Na3AlTe3 (P21/c) by r2SCAN+rVV10 => calculated energy band gap 2.52 eV
Gd3Al4CmO12 (Pm), Gd-155 Mossbauer data by DFT (r2SCAN) => site-averaged isomer shift δ_IS (rel. to SmPd3 source) 0.57 mm/s
MgO6Ta2 (Pbcn), native Ta interstitial, in the growth that favours it most by r2SCAN with HSE06 band edges (remark: further charges may be stable) => formation energy at the VBM for charge state +3 -8.59 eV, formation energy at the VBM for charge state +2 -4.19 eV, formation energy at the VBM for charge state +1 0.38 eV, formation energy at the VBM for charge state 0 5.18 eV
C20H10Cl2N2 (C2/c) by r2SCAN+rVV10 => m*_DOS (electrons) 3.6 m₀, N_c at 300 K 1.7e+20 per cm³, energy distance from the lowest conduction band to the next 0.00 eV, effective mass of holes 3.0 m₀, DOS effective mass m*_DOS (holes) 6.3 m₀, VB effective density of states at 300 K 4e+20 per cm³
In0.25Ga0.75As0.1875Sb0.8125/In0.125Al0.875As0.375Sb0.625 heterojunction, strained to GaSb (110) by HSE06 + spin-orbit coupling => CBM of In0.125Al0.875As0.375Sb0.625 relative to In0.25Ga0.75As0.1875Sb0.8125 0.631 eV, VBM of In0.25Ga0.75As0.1875Sb0.8125 relative to In0.125Al0.875As0.375Sb0.625 0.493 eV, calculated energy gap of In0.25Ga0.75As0.1875Sb0.8125 0.343 eV, calculated energy gap of In0.125Al0.875As0.375Sb0.625 1.467 eV
Tl3Pb2CrSe6 (C2/m) by r2SCAN+rVV10 => saturation magnetization 0.070 T, degree of spin polarisation at the Fermi energy 31 %
Ca2CoLa4Ni3 (Cm) by HSE12s => N(E) within ~0.2 eV of E_F 0.736 states/eV per atom
LiN (Immm) by DFT (r2SCAN) => resistivity ρ at 300 K 22.0 μΩ·cm
Au3Ga8Y3 (C2/m) by DFT (r2SCAN) => reflectance at 450 nm 58 %, reflectance at 550 nm 60 %, reflectance at 633 nm 59 %, reflectance at 650 nm 60 %
Sc5Co4Au (P4/mmm) by DFT (r2SCAN) => bulk modulus 103 GPa
CuLa2O6Ti (P21/c) by r2SCAN+U => number of 3d electrons per titanium atom in filled states 1.9, centre of gravity of the occupied Ti 3d states with respect to the top of the valence band -3.41 eV, number of 2p electrons per oxygen atom in filled states 4.9, centre of gravity of the occupied O 2p states with respect to the top of the valence band -2.51 eV
Ag2Al7Sc3 (R-3m) by DFT (r2SCAN) => reflectance at 450 nm 58 %, reflectance at 550 nm 58 %, reflectance at 633 nm 58 %, reflectance at 650 nm 58 %
Mg3Nb6O11 (11-20)/HfSe3 (001) by r2SCAN+rVV10 => interfacial work of separation 1.27 J/m², minimum interfacial distance 2.52 Å, dipole potential step across the interface -1.08 eV
GePt3 (I4/mcm) by DFT (r2SCAN) => ε_2 at 3 eV excluding the intraband (Drude) term 19, ε_2 at 5 eV excluding the intraband (Drude) term 8.0
AlCo2Ta (Fm-3m), -2.25% uniaxial strain along [110], other dimensions held by DFT (r2SCAN) => lowest zone-center optical phonon frequency (negative if imaginary) 206.9 cm^-1
Cl4GaLi (P21/c), free holes by r2SCAN + spin-orbit coupling (remark: The holes are so heavy that they may hop rather than move in bands, which the calculation assumes) => S (300 K, doping 1e+18 cm⁻³) 731 μV K⁻¹, S (300 K, doping 1e+19 cm⁻³) 533 μV K⁻¹, S (300 K, doping 1e+20 cm⁻³) 338 μV K⁻¹, S (300 K, doping 1e+21 cm⁻³) 161 μV K⁻¹
ordered GeTe0.5Se0.5 (Pmc21), free holes by HSE06 + spin-orbit coupling => (S²σ/τ)_max at T = 300 K subject to abs(S) ≥ 100 μV/K 23 ×10¹⁰ W/(m K² s)
BaCoO2 (Cmme), +1.5% biaxial strain in the (010) plane, other dimensions held by DFT (PBEsol) (remark: doubtful) => strain energy per atom 4.384 meV atom⁻¹
Pd2Te2Y7 (Imm2) by DFT (r2SCAN) => Fermi-level DOS projected onto Y 4d orbitals (per eV per Y atom) 0.92, Fermi-level DOS projected onto Pd 4d orbitals (per eV per Pd atom) 0.12, Fermi-level DOS projected onto Te 5s orbitals (per eV per Te atom) 0.010, Fermi-level DOS projected onto Te 5p orbitals (per eV per Te atom) 0.057
Ba11O24Os4 (I41/a) by DFT (r2SCAN) => valence-band hole effective mass within the ab plane 23 m₀, hole eff. mass (c direction) 16 m₀
Cr2O3 (01-12)/hexagonal GaN (11-20) by r2SCAN+rVV10 => interfacial work of separation 2.93 J/m², minimum interfacial distance 1.93 Å, dipole potential step across the interface -0.176 eV
Pt2CuGa (P4/mmm) by DFT (r2SCAN) => mean atomic volume 14.0 Å³/atom
Ba2Cl2OS (C2) by DFT-LDA => m_e* 0.98 m₀
baddeleyite O2Ti by mBEEF => mean atomic volume 9.7 Å³/atom [lab value: volume = 8.68 Å³/atom (diffraction)]